DFT results

DFT (r2SCAN) predicts that Nb<sub>2</sub>MoO<sub>6</sub> (niobium molybdenum oxide) (P2<sub>1</sub>/m) has a calculated band-gap energy of 0.5 eV.
r²SCAN+rVV10 gives the (001) surface plane of AgAl<sub>5</sub>Se<sub>8</sub> (silver aluminum selenide) (P-42m) (top layer half a layer of Ag, then 2 Se) a surface energy per unit area of 0.4 J m-2.
r²SCAN+U gives YMnAlO5 (Pbam) (at 300 K) a frequency at 50% cumulative lattice thermal conductivity of 88 cm⁻¹ and a frequency at 90% cumulative lattice thermal conductivity of 227 cm⁻¹.
hybrid DFT (HSE06) gives Sr2FeHfO6 (Fm-3m) a magnitude of the largest Fe magnetic moment within atomic spheres of 3.57 μB.
the study of doping limits (r²SCAN+rVV10, against HSE06's band edges) gives SrY<sub>2</sub>Te<sub>4</sub> (strontium yttrium telluride) (Pnma) an E<sub>F</sub> − E<sub>V</sub> at the p-type doping limit of -0.23 eV and an n-type Fermi-level pinning position below the conduction band edge of -0.38 eV.
DFT (r2SCAN) gives Pd<sub>8</sub>Sb (palladium antimonide) (I4/mmm) (remark: metallic, and in good metals electrons carry most of the heat) a B/G of 4.99, a compressional wave velocity of 4.38 km/s, a transverse speed of sound of 1.74 km/s, an average sound velocity of 1.98 km/s, a Debye temp. of 236 K and a glass limit of κ<sub>lat</sub> of 0.71 W/(m K).
DFT (r2SCAN) predicts that Cs<sub>2</sub>K<sub>3</sub>TlF<sub>6</sub> (cesium potassium thallium fluoride) (C2/m) has a m<sub>h</sub>* along b of 2.9 m_e and a hole effective mass at 4 degrees from the crystallographic c direction of 24 m_e.
DFT (r2SCAN) gives the Hf-Ni-Au-Al compound Hf<sub>2</sub>NiAu<sub>3</sub>Al<sub>2</sub> (P3m1) a mean Bader effective charge Q<sub>B</sub> of Hf of 1.80 e, a mean Bader effective charge Q<sub>B</sub> of Ni of -1.17 e, a mean Bader effective charge Q<sub>B</sub> of Au of -1.89 e and a mean Bader effective charge Q<sub>B</sub> of Al of 1.62 e.
r²SCAN+rVV10 predicts that the (11-23) surface plane of Ho-Au-Ga compound HoAu<sub>3</sub>Ga<sub>7</sub> (R-3c) has a surface energy per unit area of 1.2 J m-2.
MACE-MPA-0 (machine-learned potential) gives the Sr-Ru-Rh compound Sr<sub>8</sub>RuRh<sub>3</sub> (Pm-3m) a G<sub>Hill</sub> of 10.29 GPa, a polycrystalline Young's modulus (Hill) of 27.30 GPa, an elastic modulus C<sub>11</sub> of 65.02 GPa, an elastic modulus C<sub>12</sub> of 6.68 GPa, an elastic modulus C<sub>44</sub> of 4.21 GPa and a Poisson's ratio from the Hill-averaged bulk and shear moduli of 0.326.
DFT (r2SCAN) predicts that the Ru-Ni-Cu-Al compound Ru<sub>2</sub>NiCuAl<sub>2</sub> (P4mm) has a density of states N(E) averaged over approximately E<sub>F</sub> ± 0.4 eV of 0.818 states/eV per atom.
DFT (r2SCAN) gives Heusler Co<sub>2</sub>MnGa (remark: without LO-TO splitting) a top zone-centre optical mode of 277 cm⁻¹. Experimentally, Co2MnGa (Fm-3m) has a highest zone-centre phonon of 260 cm⁻¹ (film, room-temperature infrared reflectance and transmittance).
revPBE predicts that chalcopyrite ZnSnP2 (I-42d) (remark: without LO-TO splitting) has a top zone-centre optical mode of 331 cm⁻¹.
r²SCAN shifted to the HSE06 gap predicts that Ba(O2)3 (C2/c) has a calculated offset of the absorption onset above the band gap of 0.09 eV, a direct optical absorption onset E<sub>onset</sub> at 10 μm⁻¹ of 1.50 eV, a direct-transition absorption coefficient α(589 nm) of 36 per μm and a maximum theoretical PV efficiency for a 0.5-micrometer-thick absorber (direct absorption only) of 28.1 %.
PBEsol+DMFT at 600 K, paramagnetic predicts that TiTc3O12 (Im-3m) has a DFT+DMFT mass enhancement factor of 1.08, a DMFT Sommerfeld coefficient per mole of formula units of 8.4 mJ/(mol K²), a maximum root-mean-square z component of the instantaneous local moment in DMFT of 1.66 μB, a maximum persistent local moment μ<sub>loc</sub> (one Cartesian component, paramagnetic DMFT) of 0.05 μB and a DMFT gap in the paramagnetic phase of 0.0 eV.
DFT (r2SCAN) predicts that a neutral missing La atom (v<sub>La</sub>) in La<sub>2</sub>RhPtP<sub>2</sub> (lanthanum rhodium platinum phosphide) (P3m1) (54-atom cell) has a mean outward displacement of first-shell atoms from the defect site of -0.027 Å and a maximum host-atom displacement Δr<sub>max</sub> of 0.272 Å.
DFT (r2SCAN) gives Rb3Er(PO4)2 (P-3m1) (remark: 4f levels left out) an E<sub>hull</sub> of 0.0 meV per atom and a D<sub>calc</sub> of 4.54 g/cc.
DFT (r2SCAN) predicts that Pb2NiPaS5 (Cmc21) has a n(Pa 5f) per atom summed over filled states of 1.7, a normalized first moment of the occupied Pa 5f projected density of states about the VBM of -2.05 eV, a n(S 3p) per atom summed over filled states of 4.5 and a normalized first moment of the occupied S 3p projected density of states about the VBM of -3.20 eV.
r²SCAN+rVV10 predicts that TbN(100) covered by Nb(100) has a shortest film–substrate distance of 2.00 Å and a potential step due to the interface dipole of 0.871 eV.
r²SCAN+rVV10 predicts that AuMo<sub>6</sub>Te<sub>6</sub> (gold molybdenum telluride) (C2) has an average volume per atom of 25 Å^3/atom.
DFT (r2SCAN) predicts that HfAuAl (F-43m) has a largest squared electromechanical coupling factor for thickness-shear vibration of 3.0 %, a maximum effective transverse piezoelectric coefficient e<sub>31</sub>,f of 0.68 C/m² and a maximum energy harvesting figure of merit of 2.5 GPa.
DFT-PBEsol gives SrC2 (C2/m) a lowest Γ-point phonon frequency excluding acoustic modes (imaginary reported as negative) of 59.53 cm⁻¹, an average ε<sub>∞</sub> of 3.703 and a direction-averaged n(0) of 1.924.
r²SCAN+rVV10 with HSE06 band edges gives F on Te's site in ZnTe (F-43m) a (+/-) charge transition level above the VBM of 1.25 eV and a (+/-) charge transition level below the CBM of 1.07 eV.
GFN1-xTB (tight binding) predicts that NaCl-type InP (-1.5% uniaxial strain along [111]) has a lowest Γ-point phonon frequency excluding acoustic modes (imaginary reported as negative) of 237.0 cm⁻¹.